First-principles data

Within DFT (r2SCAN), Tc2NdSi2 (space group No. 139) (spin polarization neglected) is found to have an average volume per atom of 17.8 A^3/atom. BeNaPO4 (space group No. 82) was studied in DFT (r2SCAN), where its enthalpy of formation equals -2.66 eV atom⁻¹. Within SCAN, hexagonal diamond Si (space group P63/mmc) (+3% biaxial strain in the (0001) plane) is found to have an average volume per atom of 21.0 A^3/atom. Measurements on unstrained Si (Fd-3m) find a volume of 20.02 Å³/atom (300 K, diffraction). Within DFT-PBEsol, AgAl (space group No. 123) is found to have an average volume per atom of 16.2 A^3/atom. In experiments on AgAl (R-3m), the volume is 17.18 Å³/atom (diffraction). MgPbF6 (space group No. 148) was studied in hybrid DFT (HSE06), where its calculated energy gap equals 5.44 eV. hexagonal close-packed Re (+1.2% biaxial strain parallel to (0001)) was studied in PET-MAD-S 1.6 (machine-learned potential), where its minimum optical phonon frequency ω_min at the Γ point (imaginary modes negative) equals 109.9 1/cm. CaCN2 (space group No. 166) (5 GPa) was studied in DFT (r2SCAN), where its average volume per atom equals 13.7 A^3/atom. As measured, CaCN2 (R-3m) at ambient pressure has a volume of 14.54 Å³/atom (diffraction). CrFeO3 (space group No. 161) was studied in r2SCAN+U, where its mass density equals 5.22 g/cc. In the lab, CrFeO3 (R-3c) shows a density of 5 g/cm³. Within DFT-PBEsol, BeZnSe2 (space group R3m) (+1.5% biaxial strain in the (0001) plane) (remark: doubtful) is found to have a κph ∥ c at 300 K of 17.76 W/(m·K). AuCs2Br (space group No. 225) was studied in r2SCAN+rVV10, where its enthalpy of formation equals -1.17 eV atom⁻¹. α-MgH2 (space group P42/mnm) was studied in HSE06, of the electrons alone, at long wavelengths, where its Δn equals 0.010 and its refractive index equals 1.915. Experimentally, MgH2 (P42/mnm) has a refractive index of 1.96 (at 589 nm, greatest principal value). Within DFT (r2SCAN), Ba2B5O9Cl (space group No. 5) is found to have a calculated direct gap Eg^dir of 5.64 eV. In the lab, Ba2B5O9Cl (Pnn2) shows an optical gap of 6.56 eV (powder, 300 K, UV-vis-NIR diffuse reflectance). TaB (space group Cmcm) was studied in DFT (LDA), where its average volume per atom equals 10.9 A^3/atom. Experimentally, TaB (Cmcm) has a volume of 11.21 Å³/atom (diffraction). Within PBE+D3(BJ), a 2D slab of 3R-MoS2 (space group No. 160) (1-layer slab) is found to have an energy of cleavage of 0.53 J m-2. Within DFT (r2SCAN), ilmenite-type MnMgO3 is found to have a shear modulus G of 102 GPa and a Young's modulus of 258 GPa. Within BEEF-vdW, Cd3Yb (space group No. 194) is found to have a mass density of 8.25 g/cc and an electronic density of states at the Fermi level N(EF) of 0.61 per eV per atom. MnFeF6 (space group P-1) (start: HSE06) was studied in G₀W₀@HSE06, where its HSE06+G0W0 band gap equals 4.85 eV, its spin-conserving Eg^dir (G0W0/HSE06) equals 5.04 eV, its CBM exchange splitting (G0W0, HSE06 starting point) equals 2.30 eV and its energy separation between spin-up and spin-down valence band maxima from one-shot GW on HSE06 equals 1.53 eV. InZnIO6 (space group No. 163) was studied in r2SCAN+rVV10, where its average volume per atom equals 11.5 A^3/atom. Within r2SCAN+rVV10, Ni4S3Br2 (space group R-3m) is found to have an average volume per atom of 16.8 A^3/atom. HfB2 (space group P6/mmm) (on the lattice of TiB2) was studied in PW91, where its electronic density of states near the Fermi level (within about 0.2 eV) equals 0.090 states/eV per atom. Al5CuRuW (space group No. 123) was studied in DFT (r2SCAN), where its elastic stiffness coefficient c44 equals 117.4 GPa, its polycrystalline Poisson's ratio ν (Hill average) equals 0.234, its aggregate compressional wave velocity VP equals 6.613 km/s, its transverse acoustic velocity vT in polycrystalline form equals 3.897 km/s and its elastic Debye temperature θD equals 532.6 K. Within r2SCAN+rVV10, Hg3I (space group No. 139) is found to have a hyperbolic bandwidth of 0.34 eV, a C* value in CIELAB colour space of 2, a L* of 72, a red–green coordinate a* of 2, a b* color value (+ yellow, − blue) of 1 and a lowest of the three principal plasma energies of 0.71 eV. Within r2SCAN+U, VTcCl6 (space group R-3) is found to have an enthalpy of formation of -1.18 eV atom⁻¹. LaPtP (space group P-6m2) was studied in DFT-PBEsol, where its mass density equals 9.82 g/cc and its electronic density of states at the Fermi level N(EF) equals 0.44 per eV per atom. Within DFT-PBEsol, InAlN2 (space group R-3m) is found to have a calculated direct band gap of 2.278 eV. When Al0.5In0.5N (alloy, wurtzite, P63mc) is measured, the optical gap is 2.56 eV (film, sputtered on sapphire, degenerate n-type 10^20-10^21 cm-3, Burstein-Moss shifted). RuCoP (space group No. 189) was studied in r2SCAN+rVV10, where its mass density equals 9.16 g/cc, its decomposition energy (negative if stable) equals 38 meV atom⁻¹, its E_coh per atom equals 5.55 eV atom⁻¹ and its electronic density of states at the Fermi level N(EF) equals 0.59 per eV per atom. Within r2SCAN+rVV10, CrGaCsF6 (space group No. 76) is found to have a mass density of 4.35 g/cc and an E_coh per atom of 4.39 eV atom⁻¹. CoZnGe2O6 (space group No. 15) was studied in r2SCAN+U, where its enthalpy of formation equals -1.75 eV atom⁻¹. Within MACE-MPA-0 (machine-learned potential), TiMo2 (space group P-3m1) is found to have a minimum optical phonon frequency ω_min at the Γ point (imaginary modes negative) of 190.4 1/cm. Within DFT-PBE, rock-salt TiC (space group No. 225) is found to have an average volume per atom of 10.2 A^3/atom. Measurements on TiC (Fm-3m) find a volume of 10.13 Å³/atom (diffraction). EuZn2Si2 (space group I4/mmm) was studied in DFT (r2SCAN), where its mass density equals 6.19 g/cc, its decomposition energy (negative if stable) equals -6 meV atom⁻¹, its E_coh per atom equals 3.31 eV atom⁻¹ and its electronic density of states at the Fermi level N(EF) equals 0.21 per eV per atom. SnAlTe (space group No. 166) (temperature: 600) was studied in scattering in proportion to the density of states in r2SCAN with spin-orbit coupling, where its S (undoped, T = 600 K, τ⁻¹ ∝ DOS) equals 72 μV/K.